First-principles data

When GaPSi (Imm2) (no spin) is calculated with DFT-r2SCAN, the calculated bandgap energy is 1.3 eV.
We ran HSE06 with spin–orbit coupling on negative charge carriers (e⁻) in Cd<sub>2</sub>HgS<sub>3</sub> (Cmc2<sub>1</sub>) and found that its maximum PF/τ at 300 K is 1.5 ×10¹⁰ W/(m K² s), its maximum PF/τ at 600 K is 4.1 ×10¹⁰ W/(m K² s) and its maximum PF/τ at 900 K is 7.4 ×10¹⁰ W/(m K² s).
We ran DFT-r2SCAN on V5GaSi2 (I4/mcm) and found that its interband contribution to ε<sub>2</sub> at 3 eV is 17 and its interband contribution to ε<sub>2</sub> at 5 eV is 7.1.
Experiment gives CaCuGe (Pna21) a volume of 19.46 Å³/atom (diffraction). When CaCuGe (Pnma) is calculated with DFT-r2SCAN, the volume per atom is 19 Å³/atom.
When a lithium dopant on a cadmium site (Li<sub>Cd</sub>) in Cd<sub>4</sub>Se<sub>3</sub>Te (P-43m) (in the growth that favours it most) is calculated with r2SCAN+rVV10 with HSE06 band edges (remark: further charges may be stable), the formation energy in the +1 charge state with the Fermi level at the valence band maximum is 1.16 eV, the formation energy in the 0 charge state with the Fermi level at the valence band maximum is 1.04 eV and the formation energy in the -1 charge state with the Fermi level at the valence band maximum is 1.24 eV.
When NiMn2O4 (Fdd2) is calculated with r2SCAN+U, the nickel electric field gradient (V<sub>zz</sub>) is 6.06 ×10²¹ V/m², the EFG asymmetry parameter η at the Ni site is 0.99, the absolute value of the nuclear quadrupole coupling constant of nickel is 23.7 MHz, the highest ν<sub>NQR</sub>(Ni) is 13.7 MHz, the manganese electric field gradient (V<sub>zz</sub>) is 1.20 ×10²¹ V/m² and the EFG asymmetry parameter η at the Mn site is 0.96.
When AlAsGa<sub>2</sub>Se<sub>3</sub> (010) (Cm) is calculated with DFT-r2SCAN, the VBM depth below vacuum is 5.5 eV.
When V8Fe (I4/mmm) is calculated with DFT-r2SCAN, the vanadium 3d density of states at the Fermi energy per eV per vanadium atom is 1.00 and the iron 3d density of states at the Fermi energy per eV per iron atom is 0.45.
We ran r2SCAN+U on CaF<sub>4</sub>V (I4<sub>1</sub>md) and found that its net spin moment is 0.5 μ_B/atom.
We ran DFT-r2SCAN on Bi5CuS8 (C2) (remark: signs depend on the cell's orientation) and found that its piezoelectric charge coefficient d34 is 3.7 pC/N and its piezoelectric charge coefficient d36 is -6.7 pC/N.
When CN<sub>3</sub>Nb<sub>4</sub> (Fmm2) is calculated with DFT-HSE06, the bulk elastic modulus is 335 GPa.
When Ir<sub>5</sub>MgW<sub>4</sub> (P4/mmm) is calculated with DFT-r2SCAN, the bulk resistivity times mean free path along the axis where the product is largest is 16.1 ×10⁻¹⁶ Ω m².
When a gadolinium dopant on a calcium site (Gd<sub>Ca</sub>) in Ca<sub>2</sub>O<sub>7</sub>Ru<sub>2</sub> (I4<sub>1</sub>/amd) (1 in 8) is calculated with DFT-r2SCAN (remark: doubtful: the cell isn't fully relaxed), the ΔE<sub>sub</sub> is -5.7 eV.
We ran DFT-r2SCAN on CuLuO<sub>2</sub> (11-20) (P6<sub>3</sub>/mmc) (CuLuO2 termination above CuLuO2, from the bulk band edges) and found that its VBM depth below vacuum is 4.3 eV.
When Cl<sub>8</sub>MnNa<sub>3</sub>Tl<sub>3</sub> (R-3m) is calculated with r2SCAN+U+rVV10, the manganese electric field gradient (V<sub>zz</sub>) is 0.39 ×10²¹ V/m², the EFG asymmetry parameter η at the Mn site is 0.00, the absolute value of the nuclear quadrupole coupling constant of manganese is 3.12 MHz and the highest ν<sub>NQR</sub>(Mn) is 0.936 MHz.
We ran DFT-HSE06 on the vacancy–fluorine complex (V<sub>O</sub>–F<sub>O</sub>) in cubic O<sub>3</sub>Y<sub>2</sub> (remark: F_O–v_O(-1) has rearranged away from the named sites) and found that its net magnetic moment of the defect with charge -1 is 0 μB.
We ran r2SCAN+rVV10 on K<sub>3</sub>NaTe<sub>6</sub>Zr<sub>2</sub> (C2/m) and found that its energy above hull (E<sub>hull</sub>) is 0.0 meV per atom, its cohesive energy of the solid is 3.78 eV per atom, its mass per unit volume is 4.54 g/cm3 and its DFT+SOC formation energy is -1.200 eV per atom.
We ran DFT-r2SCAN on CaFe<sub>2</sub>Si<sub>2</sub> (I4/mmm) and found that its elastic shear modulus is 67.1 GPa, its E-modulus is 162 GPa, its lateral contraction ratio ν is 0.21, its mass per unit volume is 4.37 g/cm3, its hydrostatic bulk modulus is 93.5 GPa and its universal anisotropy index A^U is 0.25.
When the (010) surface of AlNbO4 (P2/c) (ending in 2 O over Al, from the bulk band edges) is calculated with DFT-r2SCAN, the surface EA is 3.8 eV.
When negative charge carriers (e⁻) in BeCdTe<sub>2</sub> (Pmn2<sub>1</sub>) is calculated with r2SCAN with spin–orbit coupling, the Seebeck coefficient at 900 K and a carrier concentration of 1e+18 cm⁻³ is -593 μV K⁻¹, the Seebeck coefficient at 900 K and a carrier concentration of 1e+19 cm⁻³ is -398 μV K⁻¹, the Seebeck coefficient at 900 K and a carrier concentration of 1e+20 cm⁻³ is -221 μV K⁻¹ and the Seebeck coefficient at 900 K and a carrier concentration of 1e+21 cm⁻³ is -113 μV K⁻¹.
When InLa<sub>2</sub>Sb (Cmcm) is calculated with r2SCAN+rVV10, the formation energy from the elements is -1.1 eV per atom.
When AsCaMg<sub>2</sub>P (P3m1) (1 + 1 superlattice) is calculated with GLLB-SC, the calculated bandgap energy is 2.8 eV.
When AsBBa<sub>3</sub>S<sub>7</sub> (Pnma) (at 300 K) is calculated with r2SCAN+rVV10, the phonon frequency at 50% of cumulative κ<sub>lat</sub> (grain size 100 nm) is 34 1/cm and the phonon frequency at 90% of cumulative κ<sub>lat</sub> (grain size 100 nm) is 138 1/cm.
When LaNiRuSi<sub>2</sub> (I-4m2) is calculated with DFT-r2SCAN, the optical absorption per unit volume of a small spherical particle in water between 400 and 700 nm is 17 μm²/μm³ and the optical absorption per unit volume of a small spherical particle in water between 700 and 1350 nm is 7.4 μm²/μm³.